DFT results

formula  space group  case  lab value  theory  remark  top optical phonon [cm-1]
strontium silver selenide SrAg2Se2  P-3m1, trigonal  -  -  r²SCAN  without LO-TO splitting  165
Ca3GeSe4  P4/mmm  -  -  MACE-MPA-0 (machine-learned potential)  without LO-TO splitting  196
sodium lithium manganese fluoride Na2LiMnF5  Ima2, orthorhombic  -  -  r²SCAN+U  without LO-TO splitting  520
rhombohedral indium oxide  -  +1.5% equibiaxial strain in (11-20)  In2O3 (R-3c): highest zone-centre phonon = 590 cm⁻¹ (the highest Raman-active mode, of Eg symmetry, at room temperature, by Raman scattering, on a powder)  r²SCAN  without LO-TO splitting  598
ordered MoSi0.5Ge1.5  Cm, monoclinic  -  -  PET-OMAD-S (machine-learned potential)  without LO-TO splitting  337
platinum boride Pt2B  Pnnm, orthorhombic  -  -  PET-OMat-S (machine-learned potential)  without LO-TO splitting  595
LiSeAsTe  Cm, monoclinic  -  -  PET-OMat-S (machine-learned potential)  without LO-TO splitting  295
ordered Hf0.2Zr0.8  I4/m, tetragonal  -  -  PET-OMat-S (machine-learned potential)  without LO-TO splitting  153